r2SCAN+rVV10 predicts that CsNaNpBr6 in P-31c, #163 has a magnetisation of 0.095 T. DFT-r2SCAN predicts that Sr2Ir2O7 in Fd-3m has a magnetisation of 0.083 T and a spin polarisation at Fermi level of -57 %. r2SCAN+U+rVV10 predicts that CuMnCl4 in P2/m, #10 has a magnetisation of 0.36 T and a spin polarisation at Fermi level of 100 %. DFT-r2SCAN gives Y3Sc3In2 in Pmmm, #47 a magnetisation of 0.20 T and a spin polarisation at Fermi level of 69 %. r2SCAN+U predicts that Mn3Cr(PO4)6 in R3, #146 has a magnetisation of 0.26 T. DFT-r2SCAN predicts that double perovskite Sr2LuRuO6 has a magnetisation of 0.00 T and a lead of parallel spins over the best other order of -39 meV per magnetic atom. r2SCAN+rVV10 predicts that UI2Cl in Cmcm, #63 has a magnetisation of 0.25 T. DFT-r2SCAN gives CoNi9Cu2 in P4/mmm, #123 a magnetisation of 0.71 T and a spin polarisation at Fermi level of -65 %. DFT-r2SCAN gives Ti3Cu3Ga2 in Pmmm a magnetisation of 0.17 T and a spin polarisation at Fermi level of 2 %. DFT-r2SCAN predicts that LaCuGa in P63/mmc, #194 has a magnetisation of 0.11 T and a spin polarisation at Fermi level of -17 %. DFT-r2SCAN predicts that RaEuHfZrO6 in F-43m, #216 has a magnetisation of 0.56 T. DFT-r2SCAN predicts that LaMg3Pd2 in P6/mmm, #191 has a magnetisation of 0.044 T and a spin polarisation at Fermi level of 4 %. r2SCAN+rVV10 predicts that Ba3SnN in P63/mmc, #194 has a magnetisation of 0.055 T and a spin polarisation at Fermi level of -48 %. r2SCAN+rVV10 gives TlNp2Br8 in P-1, #2 a magnetisation of 0.25 T and a spin polarisation at Fermi level of 100 %. DFT-r2SCAN predicts that Sr2La2MgRu3O12 in P21/c, #14 has a magnetisation of 0.29 T and a spin polarisation at Fermi level of -100 %. r2SCAN+U predicts that Ce3PuO7 in Cmcm has a magnetisation of 0.41 T and a spin polarisation at Fermi level of 100 %. r2SCAN+U predicts that MnSnO4 in I-4m2, #119 has a magnetisation of 0.48 T. DFT-r2SCAN gives CrFe14Ir in Cmmm, #65 a magnetisation of 2.11 T and a spin polarisation at Fermi level of -19 %. DFT-r2SCAN predicts that ZrMnP in Pnma, #62 has a magnetisation of 0.55 T and a spin polarisation at Fermi level of -29 %. Experiment gives it a saturation moment per atom of 0.6 μB (orthorhombic TiNiSi-type, 2 K, magnetometry). DFT-r2SCAN predicts that LaRhPO in P4/nmm, #129 has a magnetisation of 0.060 T and a spin polarisation at Fermi level of 32 %. DFT-r2SCAN predicts that Mn2Fe4GeSi in P-4m2, #115 has a magnetisation of 1.86 T and a spin polarisation at Fermi level of -9 %. DFT-r2SCAN predicts that Sc13Ag2 in P-1, #2 has a magnetisation of 0.22 T and a spin polarisation at Fermi level of -8 %. DFT-r2SCAN gives La8Ir4Pt in C2/m, #12 a magnetisation of 0.013 T and a spin polarisation at Fermi level of 2 %. r2SCAN+U gives Sr4NiTaO8 in Cmmm, #65 a magnetisation of 0.060 T. DFT-r2SCAN gives CoNi3Pd in P21/m, #11 a magnetisation of 0.90 T and a spin polarisation at Fermi level of -77 %. r2SCAN+U gives MgCr7(SO4)12 in P1, #1 a magnetisation of 0.28 T and a spin polarisation at Fermi level of 100 %. DFT-r2SCAN predicts that Ni2MnIn in Fm-3m, #225 has a magnetisation of 1.03 T and a spin polarisation at Fermi level of -58 %. When Ni2MnIn (Fm-3m) is measured, the saturation moment per atom is 1.143 μB (low-temperature magnetization). r2SCAN+U gives Mn5Fe(PO4)6 in P1 a magnetisation of 0.027 T.